Calculated properties

- OsAl in Pm-3m, (110) surface plane, 10.6 Å film: EV93 workfunction 4.42 eV
- inverse spinel NiAl<sub>2</sub>O<sub>4</sub> in Imma, point defect v<sub>O</sub><sup>0</sup>, site 8i at 0.22 0.25 0.01, O-rich: r2SCAN+U defect formation energy 6.46 eV
- KNaCuAs in P2<sub>1</sub>/m, point defect Ag<sub>Cu</sub>, 1 in 8: AM05 (remark: doubtful: it includes the strain energy of another functional's geometry) substitution energy -0.13 eV
- La<sub>4</sub>ZnSn<sub>3</sub> in Pmm2: r2SCAN fractional change in magnetic moment per fractional change in volume -0.54, B 55.2 GPa
- C<sub>8</sub>H<sub>10</sub>N<sub>2</sub>O<sub>7</sub>S in P-1: HSE06 calculated E<sub>g</sub> 4.17 eV
- RaSr<sub>2</sub>Po<sub>3</sub> in P-3m1: HSE06 calculated minimum direct energy gap 2.24 eV, calculated SOC-corrected band gap 1.36 eV, calculated E<sub>g</sub>^dir (with SOC) 1.43 eV
- Ga<sub>2</sub>Ge<sub>2</sub>O<sub>7</sub> in C2/m: r2SCAN enthalpy of formation -1.86 eV per atom
- Ca<sub>2</sub>ZrS<sub>4</sub> in Cmmm: diffusion Monte Carlo on cohesion (with LDA's fixed nodes) atomisation energy per atom calculated with diffusion QMC 5.13 eV per atom
- Sr(OH)Cl·4H2O in P-1: r2SCAN+rVV10 electron effective mass along a direction 14° from [101] 0.48 m0, electron effective mass along a direction 2° from [10−1] 0.51 m0, m<sub>e</sub>* at 4° from the (010) plane normal 0.59 m0
- CsRb<sub>3</sub>Cu<sub>2</sub>As<sub>2</sub> in Pm: r2SCAN+rVV10 shortest Cu–As bond length 2.32 Å, shortest Rb–Cu bond length 3.51 Å, shortest Rb–As bond length 3.53 Å, shortest Cs–Cu bond length 3.58 Å
- CsCl-type RhIn in Pm-3m, (111) surface plane, In termination above Rh: r2SCAN workfunction 4.37 eV
- TiTa4Nb5 in P4/mmm: PBEsol bulk modulus B 182 GPa
- C<sub>26</sub>H<sub>28</sub>CoN<sub>4</sub>O<sub>12</sub> in P-1: r2SCAN+rVV10 electron effective mass for density of states calculations 11 m0, effective density of states at the conduction band edge at 300 K 9.7e+20 per cm³, separation between the lowest conduction band and the next one of the same spin 0.00 eV, energy distance to the bottom of the conduction band of opposite spin 0.03 eV, valence-band density-of-states effective mass 10 m0, VB effective density of states at 300 K 8.4e+20 per cm³
- LaAcCu<sub>2</sub>Ge<sub>2</sub> in P-3m1: r2SCAN cell volume per atom 23.0 Å³ per atom
- TiNb<sub>5</sub>Ir<sub>2</sub> in P-4m2: r2SCAN shortest Ti–Nb bond length 2.55 Å, NN Nb–Nb separation 2.56 Å, shortest Nb–Ir bond length 2.84 Å
- ω-Nb in P6/mmm: r2SCAN enthalpy of formation 0.19 eV per atom
- AuCl<sub>3</sub> in P2<sub>1</sub>/c: PET-MAD-S 1.6+D3(BJ) (machine-learned potential) cell volume per atom 25.6 Å³ per atom [lab value: volume 26.81 Å³/atom (diffraction)]
- BiAuHfTe<sub>4</sub> in P-3m1: r2SCAN+rVV10 calculated density 8.32 g cm⁻³, energy relative to the most stable decomposition products 97 meV atom⁻¹, cohesive energy (E<sub>coh</sub>) 3.73 eV per atom, N(E<sub>F</sub>) 0.29 per eV per atom
- Bi<sub>2</sub>Se<sub>2</sub>S in R3m, p-type carriers: HSE06+SOC peak thermoelectric power factor per relaxation time at 300 K 17 ×10¹⁰ W/(m K² s), peak thermoelectric power factor per relaxation time at 600 K 42 ×10¹⁰ W/(m K² s), peak thermoelectric power factor per relaxation time at 900 K 75 ×10¹⁰ W/(m K² s)
- quaternary Heusler MnCoNiSn: r2SCAN CIELAB lightness L* 73, a* coordinate in CIELAB color space 6, colour coordinate b* 8, CIELAB chroma C* 10
- MgMnN<sub>2</sub> in R-3m: r2SCAN enthalpy of formation -0.85 eV per atom
- ZnSnAsP in Cc: r2SCAN max. longitudinal piezo coefficient e 0.12 C/m², longitudinal piezoelectric d constant maximised over direction 1.0 pC/N, maximum shear piezoelectric coefficient d 1.4 pC/N, absolute hydrostatic piezoelectric constant d<sub>h</sub> 0.7 pC/N, largest longitudinal open-circuit electric field per unit uniaxial stress 7.9 mV m/N, maximum k_t² 0.1 %
- TiRhSn in P6<sub>3</sub>/mmc: PBEsol+SOC density of states N(E) averaged over approximately E<sub>F</sub> ± 0.2 eV 0.692 states/eV per atom
- CsHgF<sub>6</sub> in C2/m: r2SCAN electric field gradient (EFG) V<sub>zz</sub> at cesium nuclei -7.11 ×10²¹ V/m², asymmetry parameter of the electric field gradient at Cs 0.26, magnitude of the Cs quadrupole coupling constant 0.590 MHz, highest Cs NQR frequency 0.125 MHz
- monoclinic YNbO<sub>4</sub>(010)/tetragonal MgF<sub>2</sub>(100) interface: r2SCAN+rVV10 work of separation (WoS) 1.34 J/m², shortest nearest-neighbour distance across the interface 2.10 Å, interface dipole -0.993 eV
- NiPt2Au in R-3m: r2SCAN reflectance at 450 nm 59 %, reflectance at 550 nm 66 %, reflectance at 633 nm 69 %, reflectance at 650 nm 70 %
- Pb<sub>2</sub>O(OH)I in C2/m, p-type carriers: HSE06+SOC thermoelectric power (TEP) at 600 K with doping of 1e+18 per cubic centimetre 706 uV/K, thermoelectric power (TEP) at 600 K with doping of 1e+19 per cubic centimetre 508 uV/K, thermoelectric power (TEP) at 600 K with doping of 1e+20 per cubic centimetre 310 uV/K, thermoelectric power (TEP) at 600 K with doping of 1e+21 per cubic centimetre 123 uV/K
- hexagonal Ru(0001)/tetragonal CuGaS<sub>2</sub>(103) interface: r2SCAN+rVV10 shortest nearest-neighbour distance across the interface 2.29 Å, interface dipole -0.22 eV
- MnRu<sub>3</sub> in Pmmn, double counting: fixed, bands: pbesol, kelvin: 600: PBEsol+DMFT at 600 K with a fixed double counting, paramagnetic calculated paramagnetic-phase band gap from dynamical mean-field theory 0.0 eV, m*/m<sub>band</sub> (DMFT) 1.61, DMFT electronic specific heat coefficient per formula unit 14.6 mJ/(mol K²), largest long-lived local moment along one axis in paramagnetic DMFT 1.03 μ_B, maximum DMFT instantaneous local moment √⟨m_z²⟩ 2.44 μ_B
- U<sub>2</sub>Os<sub>2</sub>Zn in Immm: r2SCAN cell volume per atom 18.8 Å³ per atom
- ZrSnS4 in P-3m1, 1 + 1 superlattice: LDA cell volume per atom 21.3 Å³ per atom
- AgAu3Sn in Cmcm: r2SCAN plasma frequency ω<sub>p</sub> 5.77 eV, r.m.s. Fermi speed 9.34 ×10⁵ m/s, ρλ 15.3 ×10⁻¹⁶ Ω m², minimum plasma energy ħω_p 5.08 eV, maximum plasma energy ħω_p 6.46 eV, product of bulk resistivity and mean free path (ρ<sub>0λ</sub>) along the optimal axis 12.3 ×10⁻¹⁶ Ω m²